Simulation summary

Calculations on AgAlSe2 (space group P3m1) (+1% uniaxial strain along [1-100]) with r2SCAN meta-GGA yield a lowest optical phonon at the zone centre (negative if imaginary) of 39.95 cm⁻¹.
Calculations on Ir2ZnZr (space group P4/mmm, No. 123) (ε_biax = +1.5% in the (110) plane, all other strains zero) with DFT (PBEsol) yield a lowest optical phonon at the zone centre (negative if imaginary) of 111.6 cm⁻¹.
With SG4, we obtain for alpha-quartz germanium oxide (space group P3121, No. 152) a lowest optical phonon at the zone centre (negative if imaginary) of 117.5 cm⁻¹, a mean electronic relative permittivity of 3.113, a long-wavelength refractive index (mean over directions) of 1.764 and a birefringence (extraordinary less ordinary index) of 0.031. Measurements on it find a refractive index of 1.708 (crystalline, 4-coordinated Ge, at 589 nm, mean over crystal directions if anisotropic) and a size of the birefringence of 0.04 (hexagonal). Measurements on GeO2 (P42/mnm) find an electronic permittivity of 4.4 (along c).
Calculations on MgSc2Te4 (space group R-3m, No. 166) with r²SCAN+D3(BJ) yield a lowest optical phonon at the zone centre (negative if imaginary) of 38.38 cm⁻¹.
With DFT (PBEsol), we obtain for OSbSe (space group I4/mmm, No. 139) (constrained to the BiSeO lattice) a lowest optical phonon at the zone centre (negative if imaginary) of -113.4 cm⁻¹.
With PET-OMat-S+D3(BJ) (machine-learned potential), we obtain for N2ScY (space group Pmmn, No. 59) ((001) plane strained biaxially by +1.5%) a lowest optical phonon at the zone centre (negative if imaginary) of 47.82 cm⁻¹.
Calculations on BaBr5ClPb2 (space group Cm, No. 8) with DFT (PBEsol) yield a lowest optical phonon at the zone centre (negative if imaginary) of 29.97 cm⁻¹, a mean electronic relative permittivity of 4.293 and a long-wavelength refractive index (mean over directions) of 2.072.
With DFT (PBEsol), we obtain for GaAl3BP5 (space group R3m) (+1% biaxial strain in the (0001) plane) a lowest optical phonon at the zone centre (negative if imaginary) of 65.58 cm⁻¹.
With SevenNet-l3i5 (machine-learned potential), we obtain for MgNiZr (space group P-62m, No. 189) (remark: doubtful: it relaxed to a cell whose proportions differ from the given one's by over 8%) a lowest optical phonon at the zone centre (negative if imaginary) of 59.80 cm⁻¹.
Calculations on EuMnSbF (space group Pmmn) with r2SCAN meta-GGA yield a lowest optical phonon at the zone centre (negative if imaginary) of 68.80 cm⁻¹.
Calculations on cobalt monosilicide (CoSi) (space group Immm, No. 71) (applied [010]–[001] shear of +1.12%) with MACE-MPA-0 (machine-learned potential) yield a lowest optical phonon at the zone centre (negative if imaginary) of 109.2 cm⁻¹.
Calculations on CoLa2MnO6 (space group R-3) with MACE-MPA-0 (machine-learned potential) yield a lowest optical phonon at the zone centre (negative if imaginary) of 24.68 cm⁻¹.
Calculations on WAs2 (space group C2/m) (+1.2% biaxial strain in the (010) plane) with PET-OMat-S (machine-learned potential) yield a lowest optical phonon at the zone centre (negative if imaginary) of 123.3 cm⁻¹.
With MACE-MPA-0 (machine-learned potential), we obtain for HgMg3STe3 (space group P3m1, No. 156) a lowest optical phonon at the zone centre (negative if imaginary) of 25.17 cm⁻¹.
With DFT (PBEsol), we obtain for AlCdCuS3 (space group Cm, No. 8) ((001) plane strained biaxially by -2%) a lowest optical phonon at the zone centre (negative if imaginary) of 55.96 cm⁻¹.
Calculations on Br4O4Sc3V (space group Fmm2, No. 42) (under an applied pressure of 1.5 GPa) with r²SCAN+D3(BJ) yield a lowest optical phonon at the zone centre (negative if imaginary) of 55.80 cm⁻¹.
With DFT-LDA, we obtain for dipotassium tellurate (K2TeO4) (space group I-42m, No. 121) a lowest optical phonon at the zone centre (negative if imaginary) of 68.28 cm⁻¹, a mean electronic relative permittivity of 2.197, a long-wavelength refractive index (mean over directions) of 1.482 and a birefringence (extraordinary less ordinary index) of -0.006.
With Stillinger-Weber (force field), we obtain for Hg3S2Se (space group Cmc21, No. 36) a lowest optical phonon at the zone centre (negative if imaginary) of 51.17 cm⁻¹.
With HISS, we obtain for Hf3Rh (space group Fm-3m, No. 225) (constrained to the Nb3Rh lattice) a lowest optical phonon at the zone centre (negative if imaginary) of 131.2 cm⁻¹.
Calculations on Al4Ni (space group R-3m, No. 166) with DFT (PBEsol) yield a lowest optical phonon at the zone centre (negative if imaginary) of 93.38 cm⁻¹.
Calculations on CaCl2N2 (space group C2/m, No. 12) ((001) plane strained biaxially by +1.6%) with MACE-MPA-0+D3(BJ) (machine-learned potential) yield a lowest optical phonon at the zone centre (negative if imaginary) of 53.00 cm⁻¹.
With HSE06 hybrid DFT, we obtain for Co3Hf (space group Pm-3m, No. 221) (remark: doubtful: the run may have ended in a false, metastable or unconverged electronic or spin state) a lowest optical phonon at the zone centre (negative if imaginary) of 111.1 cm⁻¹.
Calculations on F8MgY2 (space group C2/m, No. 12) (-1.5% strain applied along the [010] axis) with r2SCAN meta-GGA yield a lowest optical phonon at the zone centre (negative if imaginary) of 112.3 cm⁻¹, a mean electronic relative permittivity of 2.260 and a long-wavelength refractive index (mean over directions) of 1.504.
With DFT (PBEsol), we obtain for Bi2InP2Tl3 (space group C2, No. 5) (remark: doubtful: differences from other cells or methods may come from unequal k-meshes, smearings or other settings) a lowest optical phonon at the zone centre (negative if imaginary) of 13.50 cm⁻¹.
Calculations on IrMgRhZr (space group F-43m, No. 216) (constrained to the MgTiIrRh lattice) with SevenNet-l3i5 (machine-learned potential) yield a lowest optical phonon at the zone centre (negative if imaginary) of 147.8 cm⁻¹.
Calculations on Pd2Tl3 (space group P-3m1, No. 164) ((10-10) plane strained biaxially by -2.4%) with HSE06 hybrid DFT yield a lowest optical phonon at the zone centre (negative if imaginary) of 50.91 cm⁻¹.
Calculations on EuGe4Ir4Sr (space group Cmmm, No. 65) with HSE06 hybrid DFT yield a lowest optical phonon at the zone centre (negative if imaginary) of 82.67 cm⁻¹.
With PET-OMAD-S (machine-learned potential), we obtain for LaRbSeTe (space group R3m, No. 160) a lowest optical phonon at the zone centre (negative if imaginary) of 63.50 cm⁻¹, a mean lattice thermal conductivity at 300 K of 1.284 W/(m K), a lattice thermal conductivity across the c axis at 300 K of 1.370 W/(m K), a lattice thermal conductivity along the c axis at 300 K of 1.111 W/(m K) and a mean lattice thermal conductivity at 300 K with a single isotope of each element of 1.290 W/(m K).
Calculations on Ag2Pd3PtS6 (space group P-3m1, No. 164) (under an applied pressure of 4 GPa) with r2SCAN meta-GGA yield a lowest optical phonon at the zone centre (negative if imaginary) of 65.93 cm⁻¹.
With DFT (PBEsol), we obtain for LuInNb2O8 (space group Cm) a lowest optical phonon at the zone centre (negative if imaginary) of 61.67 cm⁻¹, a mean electronic relative permittivity of 4.495 and a long-wavelength refractive index (mean over directions) of 2.120.
With SevenNet-l3i5+D3(BJ) (machine-learned potential), we obtain for CdFO2Sb (space group P21/m, No. 11) ((100) plane strained biaxially by -0.5%) a lowest optical phonon at the zone centre (negative if imaginary) of -48.42 cm⁻¹.
With DFT (PBEsol), we obtain for Cd3MgSTe3 (space group Amm2, No. 38) (constrained to the MgZn3STe3 lattice) a lowest optical phonon at the zone centre (negative if imaginary) of -36.27 cm⁻¹.